DFT results

When Ba2RhPt3Ga4 (P-4m2) is calculated with r2SCAN, the energy above the convex hull is 40 meV per atom, the atomization energy per atom is 4.63 eV per atom, the Fermi-level density of states is 0.38 per eV per atom, the γ_band is 9.1 mJ/(mol K²), the density ρ is 9.97 g cm⁻³ and the SOC-corrected formation energy is -0.822 eV per atom. We ran r2SCAN on CoAl and found that its relative formation volume ΔVf/V_elements is -15.1 %, its energy of formation ΔEf is -104.4 kJ/mol, its energy above the convex hull of competing phases is -48 kJ/mol, its elastic modulus is 284 GPa, its incompressibility is 195 GPa and its modulus of rigidity (G) is 113 GPa. We ran r2SCAN on PuPd6Au (No. 123) and found that its energy above the convex hull is 0.0 meV per atom, its atomization energy per atom is 4.34 eV per atom, its Fermi-level density of states is 0.35 per eV per atom, its γ_band is 6.56 mJ/(mol K²), its density ρ is 13.63 g cm⁻³ and its SOC-corrected formation energy is -0.412 eV per atom. When LaPt2 (No. 191) is calculated with r2SCAN, the energy above the convex hull is 80 meV per atom, the atomization energy per atom is 6.18 eV per atom, the Fermi-level density of states is 1.06 per eV per atom, the γ_band is 7.50 mJ/(mol K²), the density ρ is 12.74 g cm⁻³ and the SOC-corrected formation energy is -1.059 eV per atom. When LaPt2 (Fd-3m) is measured, the Sommerfeld coefficient is 1.17 mJ/(mol K²) (low-temperature heat capacity). We ran PBEsol+DMFT on RuPd (No. 164) and found that its electronic heat capacity coefficient is 5.238 mJ/(mol K²). We ran PBEsol+DMFT on W2VSe4Te2 (No. 156) (-2% biaxial strain parallel to (0001)) and found that its electronic heat capacity coefficient is 34.785 mJ/(mol K²). When Sc3PdAu2 (No. 123) is calculated with r2SCAN, the energy above the convex hull is 6 meV per atom, the atomization energy per atom is 4.71 eV per atom, the Fermi-level density of states is 0.60 per eV per atom, the γ_band is 8.46 mJ/(mol K²), the density ρ is 9.31 g cm⁻³ and the SOC-corrected formation energy is -0.895 eV per atom. We ran r2SCAN on Ni3AuN (Cmmm) and found that its energy above the convex hull is 46 meV per atom, its atomization energy per atom is 4.43 eV per atom, its Fermi-level density of states is 0.68 per eV per atom, its γ_band is 7.95 mJ/(mol K²), its density ρ is 11.58 g cm⁻³ and its SOC-corrected formation energy is -0.004 eV per atom. We ran PBEsol+DMFT on ZrCo5NiGe6 (No. 35) and found that its electronic heat capacity coefficient is 42.11 mJ/(mol K²). We ran PBEsol+DMFT on the (100) facet of YCoRuGe2 (No. 119) (t_film = 6.1 Å) and found that its electronic heat capacity coefficient is 17.065 mJ/(mol K²). We ran r2SCAN on Sc2PtGa3 (P3m1) and found that its energy above the convex hull is 61 meV per atom, its atomization energy per atom is 4.59 eV per atom, its Fermi-level density of states is 0.54 per eV per atom, its γ_band is 7.62 mJ/(mol K²), its density ρ is 7.62 g cm⁻³ and its SOC-corrected formation energy is -0.876 eV per atom. When CaInGa (No. 187) is calculated with r2SCAN, the energy above the convex hull is 20 meV per atom, the atomization energy per atom is 3.02 eV per atom, the Fermi-level density of states is 0.10 per eV per atom, the γ_band is 0.75 mJ/(mol K²) and the density ρ is 5.19 g cm⁻³. When BaAuO2 (No. 12) is calculated with PBEsol, the frequency of the lowest Γ-point optical mode (negative values denote imaginary frequencies) is 43.47 cm^-1, the mean high-frequency relative permittivity is 6.062, the linear CTE α_avg (300 K) is 8.788 10⁻⁶/K, the Gruneisen gamma at 300 K is 1.064, the constant-pressure heat capacity (Cp) at 300 K is 86.72 J/(mol K) and the entropy at 298.15 K is 125.76 J/(mol K). When Hf4FeRh3 (No. 123) is calculated with r2SCAN, the energy above the convex hull is 43 meV per atom, the atomization energy per atom is 6.52 eV per atom, the Fermi-level density of states is 0.60 per eV per atom, the γ_band is 11.36 mJ/(mol K²), the density ρ is 13.23 g cm⁻³ and the SOC-corrected formation energy is -0.724 eV per atom. We ran r2SCAN on CaScRh4 (No. 216) and found that its energy above the convex hull is 40 meV per atom, its atomization energy per atom is 5.22 eV per atom, its Fermi-level density of states is 0.64 per eV per atom, its γ_band is 9.12 mJ/(mol K²) and its density ρ is 8.17 g cm⁻³. We ran r2SCAN on Ca2MgPd4Ga3 (No. 115) and found that its energy above the convex hull is 16 meV per atom, its atomization energy per atom is 3.83 eV per atom, its Fermi-level density of states is 0.41 per eV per atom, its γ_band is 9.6 mJ/(mol K²) and its density ρ is 6.46 g cm⁻³. We ran r2SCAN on Sc6Mn2In (No. 71) and found that its energy above the convex hull is 62 meV per atom, its atomization energy per atom is 3.82 eV per atom, its Fermi-level density of states is 0.87 per eV per atom, its γ_band is 18.45 mJ/(mol K²) and its density ρ is 4.17 g cm⁻³. We ran PBEsol on Al4C2SSe (No. 82) and found that its frequency of the lowest Γ-point optical mode (negative values denote imaginary frequencies) is 157.3 cm^-1, its mean high-frequency relative permittivity is 7.085, its linear CTE α_avg (300 K) is 4.676 10⁻⁶/K, its Gruneisen gamma at 300 K is 0.789, its constant-pressure heat capacity (Cp) at 300 K is 151.04 J/(mol K) and its entropy at 298.15 K is 144.32 J/(mol K). We ran r2SCAN on CaLa2GeN (No. 123) and found that its energy above the convex hull is 33 meV per atom, its atomization energy per atom is 4.77 eV per atom, its Fermi-level density of states is 0.44 per eV per atom, its γ_band is 5.15 mJ/(mol K²) and its density ρ is 5.53 g cm⁻³. We ran r2SCAN on La5Mg8Si8 (No. 12) and found that its energy above the convex hull is 13 meV per atom, its atomization energy per atom is 3.90 eV per atom, its Fermi-level density of states is 0.25 per eV per atom, its γ_band is 12.6 mJ/(mol K²) and its density ρ is 3.70 g cm⁻³. We ran r2SCAN on Sr5Al5Ge (No. 187) and found that its energy above the convex hull is 28 meV per atom, its atomization energy per atom is 3.16 eV per atom, its Fermi-level density of states is 0.37 per eV per atom, its γ_band is 9.7 mJ/(mol K²) and its density ρ is 3.48 g cm⁻³. When magnesite (magnesium carbonate) (MgCO3) (No. 167) (pressurized to 10 GPa) is calculated with r2SCAN, the frequency of the lowest Γ-point optical mode (negative values denote imaginary frequencies) is 235.4 cm^-1, the linear CTE α_avg (300 K) is 6.790 10⁻⁶/K, the Gruneisen gamma at 300 K is 1.196, the constant-pressure heat capacity (Cp) at 300 K is 71.55 J/(mol K) and the entropy at 298.15 K is 56.00 J/(mol K). In experiments on MgCO3 (R-3c) at ambient pressure, the heat capacity is 75.5 J/(mol K) (298.15 K, evaluated table of thermochemical data). In experiments on MgCO3 (calcite, R-3c) at ambient pressure, the linear thermal expansion coefficient is 11 10⁻⁶/K. In experiments on MgCO3 (magnesite, R-3c) at ambient pressure, the Grüneisen parameter is 1.32 (298 K) and the standard entropy is 65.7 J/(mol K) (298.15 K). When Mg2Ga4Ge (I4/mmm) is calculated with r2SCAN, the energy above the convex hull is 56 meV per atom, the atomization energy per atom is 2.76 eV per atom, the Fermi-level density of states is 0.22 per eV per atom, the γ_band is 3.57 mJ/(mol K²) and the density ρ is 5.04 g cm⁻³. When MAX-phase V2GeC is calculated with r2SCAN, the ΔSC is 0.30 meV, the relative variation of the superconducting energy gap Δ is 81 %, the London penetration depth λL is 58 nm, the ξ is 160 nm, the Sommerfeld constant γ including the electron-phonon factor (1 + λ) is 9.5 mJ/(K² mol of formula units) and the density of states at the Fermi level for both spins is 0.68 per eV per atom. Experimentally, V2GeC (P63/mmc) has a Sommerfeld coefficient of 19 mJ/(mol K²) (MAX phase, low-temperature heat capacity). When Ba2Mg3Si4 (No. 12) is calculated with r2SCAN, the energy above the convex hull is 0.0 meV per atom, the atomization energy per atom is 3.51 eV per atom, the Fermi-level density of states is 0.17 per eV per atom, the γ_band is 3.69 mJ/(mol K²) and the density ρ is 3.49 g cm⁻³. When Ca3Mg9Rh2 (No. 71) is calculated with r2SCAN, the energy above the convex hull is 114 meV per atom, the atomization energy per atom is 2.47 eV per atom, the Fermi-level density of states is 0.53 per eV per atom, the γ_band is 17.4 mJ/(mol K²) and the density ρ is 2.74 g cm⁻³. When Hf4Sn2CN (No. 164) is calculated with r2SCAN, the energy above the convex hull is 34 meV per atom, the atomization energy per atom is 6.51 eV per atom, the Fermi-level density of states is 0.32 per eV per atom, the γ_band is 5.92 mJ/(mol K²), the density ρ is 11.97 g cm⁻³ and the SOC-corrected formation energy is -0.961 eV per atom. We ran r2SCAN on PbSnO3 (Fd-3m) and found that its energy above the convex hull is 179 meV per atom, its atomization energy per atom is 4.38 eV per atom, its Fermi-level density of states is 0.34 per eV per atom, its γ_band is 4.05 mJ/(mol K²), its density ρ is 8.29 g cm⁻³ and its SOC-corrected formation energy is -1.394 eV per atom. Experimentally, PbSnO3 (phase not stated) has a density of 8.1 g/cm³. We ran r2SCAN on elpasolite-type Cs2KAgF6 and found that its vib. entropy (50 K) is 64 J/(mol K), its vib. entropy (100 K) is 152 J/(mol K), its vib. entropy (200 K) is 281 J/(mol K), its vib. entropy (298 K) is 369 J/(mol K), its vib. entropy (600 K) is 535 J/(mol K) and its vib. entropy (1000 K) is 660 J/(mol K). We ran r2SCAN on Y6Zn23C (No. 225) and found that its energy above the convex hull is 0.0 meV per atom, its atomization energy per atom is 2.60 eV per atom, its Fermi-level density of states is 0.34 per eV per atom, its γ_band is 24.0 mJ/(mol K²) and its density ρ is 6.90 g cm⁻³. We ran r2SCAN on Hf6Sb2As (No. 189) and found that its energy above the convex hull is 28 meV per atom, its atomization energy per atom is 5.75 eV per atom, its Fermi-level density of states is 0.75 per eV per atom, its γ_band is 15.84 mJ/(mol K²), its density ρ is 12.29 g cm⁻³ and its SOC-corrected formation energy is -0.629 eV per atom. We ran r2SCAN on BaRh4As2 (No. 136) and found that its energy above the convex hull is 115 meV per atom, its atomization energy per atom is 4.77 eV per atom, its Fermi-level density of states is 0.69 per eV per atom, its γ_band is 11.41 mJ/(mol K²) and its density ρ is 9.48 g cm⁻³.